[DFT-r2SCAN] Rb2Mo3O10 in C2/c: B0 = 23 GPa
[r²SCAN+U] Li2RuWO6 in R3: B0 = 157 GPa
[DFT-r2SCAN] Ta2Se in C2/m: B0 = 143 GPa
[DFT-r2SCAN] cubic Laves phase Au2Pb: B0 = 96 GPa
[DFT-r2SCAN] Sr2IrPtIn4 in Amm2: B0 = 60 GPa
[r²SCAN+U] CoGaCrO4 in P4122: B0 = 209 GPa
[DFT-PBEsol] Y6NiSiGe in P-6: B0 = 67 GPa
[EAM (force field)] MoAgPt in Cmmm (remark: doubtful: it relaxed to a cell whose proportions differ from the given one's by over 8%): B0 = 136 GPa
[DFT-r2SCAN] Zr3C2S in P63/mmc: B0 = 187 GPa
[DFT-r2SCAN] GeV4S8 in F-43m: B0 = 64 GPa [lab value: bulk modulus 105 GPa (give or take 4, at room temperature, by x-ray diffraction under pressure, on a powder)]
[r²SCAN+rVV10] kesterite Ag2ZnSnTe4: B0 = 47 GPa
[DFT-r2SCAN] MgMo2O7 in P21/c: B0 = 33 GPa
[r²SCAN+U] Bi2CoSnO6 in P21/c: B0 = 154 GPa
[DFT-r2SCAN] Ba6RhPdAu2 in R3: B0 = 23 GPa
[PET-OMAD-S (machine-learned potential)] HfNi2Si2 in Fmmm: B0 = 176 GPa
[DFT-PBEsol] vanadium nitride in I41md: B0 = 364 GPa [lab value: VN (B1, Fm-3m): bulk modulus 268 GPa (film on MgO substrate)]
[MACE-MPA-0 (machine-learned potential)] Ti5Pb4 in I4/mmm: B0 = 88 GPa
[DFT-r2SCAN] chalcopyrite-type BeSiP2: B0 = 100 GPa
[DFT-PBEsol] MgVCl6 in R-3: B0 = 29 GPa
[DFT-r2SCAN] Ca2MgBiN in P4/mmm: B0 = 64 GPa
[r²SCAN+rVV10] Ca2Ni3O8 in C2/m: B0 = 151 GPa
[DFT-r2SCAN] Mg4GaSn in P4/mmm: B0 = 45 GPa
[DFT-r2SCAN] Mg3Au2Zn2 in Cmmm: B0 = 81 GPa
[DFT-r2SCAN] Ti3In5 in Pmmm: B0 = 85 GPa
[MACE-MPA-0 (machine-learned potential)] Cd3HgSeS3 in Ima2: B0 = 47 GPa
[r²SCAN+rVV10] CsInB2N2 in P-6m2: B0 = 46 GPa
[r²SCAN+rVV10] Cs2In2O3 in R32: B0 = 53 GPa
[DFT-r2SCAN] Rh4CuAl3 in R-3m: B0 = 214 GPa
[DFT-r2SCAN] SnRe2O8 in P-3m1: B0 = 17 GPa
[DFT-r2SCAN] Ca2ZnRuO6 in C2/m: B0 = 153 GPa
[HSE06+D3(BJ)] InAlO3 in Cmc21: B0 = 80 GPa
[DFT-r2SCAN] La2Ir4ZnSb3 in P-4m2: B0 = 145 GPa